First-principles data

## Fe1 Ni1 (I4_1/amd)
DFT-r2SCAN results
principal EFG component Vzz at the Fe site: -2.16 ×10²¹ V/m²
Fe quadrupolar asymmetry parameter ηQ: 0.00
principal EFG component Vzz at the Ni site: 0.03 ×10²¹ V/m²

## As1 P2 Se1 Y4 (P2/m)
BEEF-vdW results
Debye temperature from elastic constants: 384.8 K

## Ge2 La1 Mg1 Zn2 (P-3m1)
DFT-r2SCAN results
remark: metallic, and in good metals electrons carry most of the heat
Wiedemann–Franz estimate of κe at T = 300 K: 29 W/m·K
bulk-to-shear modulus ratio: 2.54
longitudinal speed of sound: 4.27 km/s
S-wave velocity VS: 2.17 km/s
average sound velocity: 2.43 km/s
θD: 267 K
lower limit of lattice thermal conductivity: 0.65 W/m·K

## CuAu-I ordered InGaAs2 (P-4m2), V_As–S_As, ordered arrangement of the alloy atoms
DFT-HSE06 results
remark: shallow levels aren't counted
upper limit of the stable charge-state range: 2 e
lowest stable charge state q_min: 0 e

## KAg2SbS4 (I-42m), holes
HSE06 with spin–orbit coupling results
absolute Seebeck coefficient S(T = 600 K) at doping level N = 1e+18 cm⁻³: 518 uV/K
absolute Seebeck coefficient S(T = 600 K) at doping level N = 1e+19 cm⁻³: 322 uV/K
absolute Seebeck coefficient S(T = 600 K) at doping level N = 1e+20 cm⁻³: 148 uV/K
absolute Seebeck coefficient S(T = 600 K) at doping level N = 1e+21 cm⁻³: 83 uV/K

## Cl2 Hg1 (Pnma)
DFT-HSE06 results
calculated smallest valence-to-conduction band separation at the same k-point: 4.13 eV
calculated electronic band gap Eg with SOC included: 4.12 eV
calculated smallest same-k valence-to-conduction gap with SOC: 4.12 eV
expt.: optical gap 4.45 eV (300 K, optical absorption edge), band gap 4.4 eV

## B-V2O5 (C2/c)
r2SCAN+U results
calculated density: 4.23 g/cm3
energy relative to competing phases: 49 meV atom⁻¹
expt.: V2O5 (Pmmn): density 3.36 g/cm³ (293 K)

## Cs4Sm3TmSe8 (R-3m)
r2SCAN+rVV10 shifted to the HSE06 gap results
long-wavelength refractive index: 2.30
high-frequency relative permittivity: 5.27
n(589 nm): 2.45
optical anisotropy Δn in the long-wavelength limit: 0.081
optical anisotropy Δn (589 nm): 0.117
energy at which direct absorption first reaches 1 per micrometre: 3.13 eV

## AuCNS (R3m)
AFQMC results
atomisation energy per atom: 4.229 eV/atom

## Ca2 Na3 O6 W1 (C2/m)
r2SCAN+U results
nearest-neighbour W–O distance: 1.93 Å
nearest-neighbour Ca–O distance: 2.31 Å
nearest-neighbour Na–O distance: 2.36 Å

## Co1 Na2 O6 Pd2 (C2/m)
r2SCAN+U results
me* along b: 1.5 m_0
electron effective mass along a direction 13° from [100]: 1.7 m_0
electron effective mass at 13° from c*: 3.6 m_0

## Ca2CdSb2 (Pnma)
r2SCAN+rVV10 results
phonon free energy Fph(50 K): 21 meV atom⁻¹
phonon free energy Fph(100 K): 15 meV atom⁻¹
phonon free energy Fph(200 K): -11 meV atom⁻¹
phonon free energy Fph(298 K): -49 meV atom⁻¹
phonon free energy Fph(600 K): -209 meV atom⁻¹
phonon free energy Fph(1000 K): -481 meV atom⁻¹

## Al1 Co1 O3 (R-3)
r2SCAN+U results
bulk-to-shear modulus ratio: 1.63
longitudinal speed of sound: 9.57 km/s
S-wave velocity VS: 5.56 km/s
average sound velocity: 6.17 km/s
θD: 899 K
lower limit of lattice thermal conductivity: 2.8 W/m·K

## Cr(NH3)F3 (Aem2)
r2SCAN+U+rVV10 results
average Bader charge of Cr: 2.04 e
average Bader charge of N: -1.21 e
average Bader charge of H: 0.46 e
average Bader charge of F: -0.74 e

## P1 S4 Yb1 (I4_1/acd)
DFT-r2SCAN results
valence-band hole effective mass within the ab plane: 4.2 m_0
hole mass parallel to the c-axis: 11 m_0

## Mn1 P1 Zr1 (P-62m)
DFT-r2SCAN results
nearest-neighbour Mn–P distance: 2.43 Å
nearest-neighbour Zr–P distance: 2.69 Å

## In1 Sr1 (Fdd2)
r2SCAN+rVV10 results
shear modulus: 21 GPa
tensile modulus: 51 GPa

## Ce2 Mn1 Rb2 Se6 (C2/m)
r2SCAN+rVV10 results
calculated band gap: 0.59 eV

## C2H6PONSCl2 (P-1)
r2SCAN+rVV10 results
effective mass of holes at 7° to the b-axis: 1.8 m_0
effective mass of holes at 5° to the a-axis: 8.3 m_0
hole effective mass at 3° from the normal to the ab plane: 47 m_0

## Au1 Sr2 (Fm-3m)
DFT-PBEsol results
remark: without LO-TO splitting
highest-frequency Γ mode without LO–TO splitting: 124 cm⁻¹

## F6 Mo1 Na1 Tl2 (Fm-3m)
DFT-PBEsol results
atomic volume: 15.8 A^3/atom
expt.: volume 16.17 Å³/atom (diffraction)

## InSe3 (P1)
r2SCAN+rVV10 results
avg. Bader vol. (In): 21.2 Å3
avg. Bader vol. (Se): 32.4 Å3

## C5H10F2N2 (C2/c)
r2SCAN+rVV10 results
bulk-to-shear modulus ratio: 2.24
longitudinal speed of sound: 3.58 km/s
S-wave velocity VS: 1.89 km/s
average sound velocity: 2.12 km/s
θD: 315 K
lower limit of lattice thermal conductivity: 1.0 W/m·K

## Ba2 Ca1 Sr1 (F-43m)
r2SCAN+SOC results
density of states within about 0.4 eV of the Fermi energy: 1.389 states/eV per atom

## Sn3 Sr1 (R-3m)
DFT-r2SCAN results
atomic volume: 29.7 A^3/atom

## Ca2SnBr6 (P-31m), at 300 K
r2SCAN+rVV10 results
κ_lat: 0.93 W/m·K
phonon thermal conductivity of the isotopically pure crystal: 0.93 W/m·K
phonon thermal conductivity for a grain size of 100 nm: 0.81 W/m·K
lattice thermal diffusivity αL: 0.76 mm²/s
constant-volume volumetric heat capacity ρc_v: 1.23 MJ/(m³ K)
anharmonic phonon linewidth as a percentage of phonon frequency (weighted by heat capacity): 4.2

## Cs2 Cu1 I6 Y1 (C2/m)
r2SCAN+rVV10 results
atomic volume: 40.7 A^3/atom

## Au2 Se3 Si1 (Cc)
DFT-r2SCAN results
atomic volume: 25.0 A^3/atom

## Ge1 Se1 (R-3m), at a temperature of 300 K
r2SCAN+rVV10 results
lattice thermal conductivity (κl) along [100]: 7.7 W/m·K
κL along b: 7.7 W/m·K
κph ∥ c: 1.1 W/m·K
expt.: Ge1 Se1 (Pnma): thermal conductivity 2.2 W/(m K) (polycrystal, 300 K), thermal conductivity 1.8 W/(m K) (polycrystal, 300 K)

## Fe1 Mn2 Ni3 Pd3 (R32)
DFT-HSE06 results
remark: not the ground state
magnetic moment per atom: 1.70 μ_B/atom

## Be1 P2 (P4_12_12)
DFT-r2SCAN results
elastic constant C11: 162 GPa
elastic constant C12: 62.7 GPa
elastic constant C13: 46.3 GPa
elastic constant C33: 155 GPa
elastic constant C44: 68.5 GPa
elastic constant C66: 91.0 GPa

## Al1 Re1 V2 (P4_2/mmc)
MS1 results
reflectance at 589 nm: 58.30 %
n(589 nm): 4.275
absorption index k at 589 nm: 3.631
n(193 nm): 1.192
absorption index k at 193 nm: 2.134